Simulation summary

1. Ti2Mn2Ir2GaSi (space group P-4m2): r2SCAN meta-GGA formation energy -0.64 eV per atom
2. R-3c CaCO3(0001) on Fd-3m Si(111): r2SCAN+rVV10 shortest film–substrate distance 1.75 angstrom
3. C4H5N3O5 (space group P-1), under 3 GPa: HISS (remark: doubtful) m_h* (harmonic average over directions) 2.567 m_0
4. C14H4S12 (space group P-1), under 6 GPa: rVV10 (remark: doubtful: it relaxed to a cell whose proportions differ from the given one's by over 8%) cell volume per atom 12.5 Å^3/atom [experiment: C14H4S12 (P-1) at ambient pressure: volume = 15.67 Å³/atom (292 K, diffraction)]
5. MnTcO4 (space group Cmmm): r2SCAN meta-GGA theoretical density 5.94 g/cm3, formation energy with respect to competing phases 4 meV per atom, DOS at the Fermi level 0.20 per eV per atom
6. Ba3As2O6 (space group P-1): r2SCAN meta-GGA α_e 6.10, Frohlich coupling strength for holes 10.1, mean polar LO phonon energy 37 meV
7. Y6AsS5 (space group C2/m): r2SCAN meta-GGA Y 4d projected DOS at the Fermi level (states/eV per Y atom) 0.70, As 4s projected DOS at the Fermi level (states/eV per As atom) 0.005, As 4p projected DOS at the Fermi level (states/eV per As atom) 0.11, S 3p projected DOS at the Fermi level (states/eV per S atom) 0.071
8. Co4PdPt3 (space group Cm): SOGGA average DOS within approximately ±0.2 eV of the Fermi level 0.939 states/eV per atom, spin polarisation of the electronic states near the Fermi level -69.73 %, maximum local spin moment 1.918 Bohr magnetons
9. LaTiNi2Zn (space group I-4m2): SevenNet-l3i5 (machine-learned potential) elastic stiffness c44 19.91 GPa, Poisson's ratio (Voigt–Reuss–Hill average) 0.416, longitudinal wave speed c_L in a polycrystal 4.422 km s⁻¹, aggregate shear-wave velocity V_S 1.675 km s⁻¹, Debye temperature derived from elastic moduli 217.6 K
10. Li3Mg2BiO6 (space group C2/m): HSE06 hybrid DFT (remark: without LO-TO splitting) maximum zone-center phonon frequency (no LO-TO splitting) 609 cm-1
11. K2Cu2MnBr6 (space group C2/m): r2SCAN+U+rVV10 separation of the two highest valence bands in the VBM spin channel 0.05 eV
12. NdCo2B2 (space group I4/mmm): r2SCAN meta-GGA Nd 5d projected DOS at the Fermi level (states/eV per Nd atom) 0.55, Co 3d projected DOS at the Fermi level (states/eV per Co atom) 0.41, B 2p projected DOS at the Fermi level (states/eV per B atom) 0.16
13. SrAuAs (space group P63/mmc): r2SCAN+rVV10 B_0 67 GPa
14. SrMg4In8 (space group I4/mmm): r2SCAN meta-GGA wavelength of the reflectance dip 660 nm, reflectivity at the dip 75 %
15. CaCu4Zn4 (space group I4/m): r2SCAN meta-GGA reflectivity at 450 nm 57 %, reflectivity at 550 nm 74 %, reflectivity at 633 nm 79 %, reflectivity at 650 nm 80 %
16. Ir2GaB (space group Cmcm): r2SCAN meta-GGA DOS at the Fermi level (SOC included) 0.29 per eV per atom